Ti4Ta2Ge5 (titanium tantalum germanide) (Ibam)
functional: r²SCAN
bulk modulus K: 156 GPa

Ni4Be3Si (nickel beryllium silicide) (R-3m)
functional: r²SCAN
colour parameter L*: 78
CIELAB a*: 0.00
CIELAB yellow-blue coordinate b*: 8
chroma C*: 8

1T-tin diselenide, uniaxial [11-20] strain of +3%
functional: LDA
V/N: 25 A^3/atom
observed: unstrained SnSe2 (P-3m1): volume = 25.64 Å³/atom (diffraction)

MgZn2Te3 (Cc), Al on Zn's site, site 4a at 0.0 0.42 -0.0, in the growth that favours it most
functional: r²SCAN+rVV10 with HSE06 band edges
midgap formation energy: 0.20 eV